DFT results

Calculations on Au2 Ba3 Zn1 (Pnma, no. 62) with r2SCAN yield a 5p orbital population per Ba atom (occupied states) of 6.0, a Ba 5p-band center vs. E$_F$ (occupied states) of -14.39 eV, a 5d orbital population per Au atom (occupied states) of 9.8, an Au 5d-band center vs. E$_F$ (occupied states) of -4.62 eV, a 3d orbital population per Zn atom (occupied states) of 10 and a Zn 3d-band center vs. E$_F$ (occupied states) of -7.55 eV.
Calculations on a film of ZrSi(010) (Cmcm) on CuAl$_2$(101) (I4/mcm) with r²SCAN+rVV10 yield a work of separation of 2.61 J m-2, a shortest film–substrate distance of 2.32 Å and a work function of ZrSi minus that of CuAl$_2$ of -0.14 eV.
With r²SCAN+U, we obtain for MnTiV4O12 (C2) a band-gap shift per unit pressure of -10.4 meV/GPa, a calculated hydrostatic deformation potential of the gap (dE_g/dlnV) of 0.50 eV, a calculated direct-gap volume deformation potential a$_V$ of 0.50 eV, a volume dependence of the magnetic moment, ∂ln m/∂ln V of 0.08 and a B of 48.5 GPa.
Calculations on $\mathrm{Cr_{Ti}}$ in LT-TiPtGe (1 in 8) with PBEsol yield a total magnetic moment per cell of 2 Bohr magnetons and a maximum atom-resolved spin moment of 2.289 Bohr magnetons.
Calculations on diffusion of interstitial Ca in Ca1 O4 W1 (I4$_1$/a, no. 88) (ion charge: 2, path: the easiest) with r²SCAN on a learned potential's paths yield a migration energy of 0.47 eV.
With r2SCAN, we obtain for Ca3ZnGe5O14 (P321) a modulus of elasticity in shear of 36.6 GPa, a Young modulus of 98.3 GPa, a Poisson ratio of 0.34, a ρ of 4.55 g/cm3, a B of 102 GPa and a universal elastic anisotropy (A$_U$) of 0.66.
With PET-OMAD-S (machine-learned potential), we obtain for B2 YAg a shear modulus (VRH average) of 27.65 GPa, a Young's modulus E in the Hill approximation of 73.01 GPa, a C$_{11}$ of 92.88 GPa, a C$_{12}$ of 55.19 GPa, a C$_{44}$ of 35.74 GPa and a Poisson's ratio ν$_H$ in the Hill approximation of 0.320. As measured, it has a C11 of 102.4 GPa (300 K, experiment quoted from Morris et al. 2004), a C12 of 54 GPa (300 K, experiment quoted from Morris et al. 2004) and a C44 of 37.2 GPa (300 K, experiment quoted from Morris et al. 2004).
Calculations on Al3 Co1 Cu2 Hf1 Zr2 (Amm2, no. 38) with r2SCAN yield an elastic constant C$_{44}$ of 68.8 GPa, an elastic constant C$_{55}$ of 107 GPa and an elastic constant C$_{66}$ of 110 GPa.
With r2SCAN, we obtain for β-OsP4 (P-1) a square root of the a-axis mean-square displacement of Os at 298 K of 0.047 Å, a r.m.s. amplitude of vibration of osmium parallel to the b axis at 298 K of 0.047 Å, a u$_{rms}$ of Os along c at 298 K of 0.048 Å, a square root of the a-axis mean-square displacement of P at 298 K of 0.058 Å, a r.m.s. amplitude of vibration of phosphorus parallel to the b axis at 298 K of 0.058 Å and a u$_{rms}$ of P along c at 298 K of 0.058 Å.
Calculations on ordered YTe$_{0.8}$S$_{0.2}$ (I4/mmm, no. 139) with r²SCAN+rVV10 yield an elastic constant C$_{11}$ of 116 GPa, an elastic constant C$_{12}$ of 63.8 GPa, an elastic constant C$_{13}$ of 37.4 GPa, an elastic constant C$_{33}$ of 92.9 GPa, an elastic constant C$_{44}$ of 22.4 GPa and an elastic constant C$_{66}$ of 82.8 GPa.
Calculations on a (10-14)-oriented surface of Na1 Se2 Yb1 (R-3m, no. 166) with r²SCAN+rVV10 yield an E$_{surf}$ of 0.55 J m-2.
Calculations on Ba2InSn6 (P-3m1) with r2SCAN yield an electronic density of states N(E$_F$) with SO coupling of 0.40 per eV per atom.
Calculations on In2 K1 O2 Rb1 (Cm, no. 8) with r2SCAN yield an electron effective mass of 0.47 mₑ.
Calculations on glassy gallium-oxygen (40 at.% Ga and 60 at.% O) with r²SCAN+rVV10 (remark: a learned potential made the glass) yield an electronic dielectric constant ε$_{el}$ of 3.60 and a static relative permittivity of 11.9.
Calculations on Ag1 C1 N1 O1 (P2$_1$/m, no. 11) (at 3 GPa) with HSE06+D3 yield a calculated minimum direct energy gap of 4.645 eV.
Calculations on CuHgO2 (I41/a) with r2SCAN yield a mean atomic volume of 12.9 Å³ per atom.
With r²SCAN+rVV10, we obtain for a film of CuScS$_2$(11-20) (P3m1) on RuSb$_2$(010) (Pnnm) a work of separation of 0.826 J m-2, a shortest film–substrate distance of 2.47 Å and an interfacial dipole shift of -0.254 eV.
Calculations on $\mathrm{La_{Ca}}$-$\mathrm{H_{i}}$ in fluorite CaF$_2$ with HSE06 (remark: the host may rearrange around La_Ca–H_i(-2); another spin is within 0.1 eV) yield a spin magnetic moment in the -2 charge state of 0 Bohr magnetons.
Calculations on As1 Mo1 P1 (Cmc2$_1$, no. 36) (-2.25% biaxial strain in the (001) plane) with MACE-MPA-0 (machine-learned potential) yield a lowest zone-centre optic mode frequency (negative when imaginary) of 134.5 1/cm.
Calculations on Ag1 F6 Rb2 (I4/mmm, no. 139) with r2SCAN yield an EFG tensor eigenvalue V$_{zz}$ for Rb of 1.16 ×10²¹ V/m², an EFG asymmetry parameter η at the Rb site of 0.00, a Rb quadrupolar coupling constant C$_Q$ (absolute value) of 3.75 MHz, a Rb NQR frequency ν$_{NQR}$ (highest line) of 1.88 MHz, an EFG tensor eigenvalue V$_{zz}$ for Ag of -18.5 ×10²¹ V/m² and an EFG asymmetry parameter η at the Ag site of 0.00.
With r²SCAN with HSE06 band edges, we obtain for $\mathrm{C_{Sb}}$ in ordered AlSb$_{0.125}$As$_{0.875}$ (F-43m, no. 216) (in the growth that favours it most) an E$_f$(q = 0, E$_F$ = E$_{VBM}$) of 1.28 eV and an E$_f$(q = -1, E$_F$ = E$_{VBM}$) of 1.36 eV.
Calculations on Cl6 Mn2 Zn1 (C2/c, no. 15) with r²SCAN+U+rVV10 yield a 3d orbital population per Zn atom (occupied states) of 10, a DOS-weighted average of E − E$_{VBM}$ over occupied Zn 3d states of -5.36 eV, a 3d orbital population per Mn atom (occupied states) of 5.2, a DOS-weighted average of E − E$_{VBM}$ over occupied Mn 3d states of -2.93 eV, a 3p orbital population per Cl atom (occupied states) of 5.6 and a DOS-weighted average of E − E$_{VBM}$ over occupied Cl 3p states of -2.31 eV.
With r²SCAN+rVV10, we obtain for a film of NbAs$_2$(001) (C2/m) on Mg$_3$P$_2$(110) (Ia-3) (remark: this method failed a lab check: work of separation) a work of separation of 1.72 J m-2.
With r²SCAN+rVV10, we obtain for C10H6Br2Cl2CuI2N2 (C2/c) an EFG tensor eigenvalue V$_{zz}$ for Cu of -9.70 ×10²¹ V/m², an EFG asymmetry parameter η at the Cu site of 0.56, a Cu quadrupolar coupling constant C$_Q$ (absolute value) of 51.6 MHz, a Cu NQR frequency ν$_{NQR}$ (highest line) of 27.1 MHz, an EFG tensor eigenvalue V$_{zz}$ for N of -4.90 ×10²¹ V/m² and an EFG asymmetry parameter η at the N site of 0.28.